* α-oxygen, external pressure of 1.5 GPa: BLYP+D3 net moment 1.00 μB/atom
* FeB₂O₄ (space group P1̄): r²SCAN+U elastic constant (C24) 17.9 GPa, elastic constant (C25) 29.3 GPa, elastic constant (C26) 30.3 GPa, elastic constant (C34) -7.0 GPa, elastic constant (C35) 13.2 GPa, elastic constant (C36) 11.9 GPa
* alpha-niobium(IV) oxide: r²SCAN volume 11.8 Å³/atom; vs experiment: volume 11.72 Å³/atom (diffraction)
* CrRbBr₃ (space group P1̄): r²SCAN+U+rVV10 energy of formation -1.40 eV/atom
* rhombohedral perovskite caesium germanium bromide: rev-vdW-DF2 theoretical band gap 0.89 eV
* CaV3O7 (space group Pnma): r²SCAN+U mean Bader basin volume (Ca) 12.0 Å³, mean Bader basin volume (V) 8.0 Å³, mean Bader basin volume (O) 15.3 Å³
* IrNi₂Hf₂ (space group P4/mbm): r²SCAN interband ε2 (0.5 eV) 85, interband ε2 (0.75 eV) 36, interband ε2 (1 eV) 35, interband ε2 (1.25 eV) 33, interband ε2 (1.5 eV) 28, interband ε2 (2 eV) 15
* sodium hydride (space group Fm3̄m): r²SCAN rms displacement along one axis at 0 K (Na) 0.071 Å, rms displacement along one axis at 0 K (H) 0.155 Å